DFT results

Ir3Ge7-type molybdenum antimonide | DFT (r2SCAN) | highest phonon frequency: 246 cm-1 | mean phonon frequency: 140 cm-1 | Debye temperature of the mean phonon frequency: 268 K | widest phonon gap: 14 cm-1 | zero point energy: 26.0 meV/atom | isochoric specific heat at 298 K: 0.210 J/(g K); vs expt.: Debye temperature 283 K (polycrystal, calorimetric, relaxation calorimetry)
CaNiVO5 in P-1 | r²SCAN+U | largest atomic moment: 1.61 μB | magnetisation: 0.00 T | size of the spin polarisation at Fermi level: 0.00 % | lead of parallel spins over the best other order: -5.7 meV per magnetic atom
FeGeIrO6 in P-31c | r²SCAN+U | bulk modulus: 201 GPa
Al₄FeMn in P4/mmm | DFT (r2SCAN) | mean Bader basin volume (Mn): 17.3 Å³ | mean Bader basin volume (Fe): 20.9 Å³ | mean Bader basin volume (Al): 10.4 Å³